Computed values

r2SCAN run on Tl6TeO6 in R-3 finished: mean atomic volume = 19.5 A^3/atom; vs measured: volume 19.02 Å³/atom (diffraction)
r²SCAN+rVV10 run on rhombohedral As2Cs4Pt in R-3m finished: mean atomic volume = 43.4 A^3/atom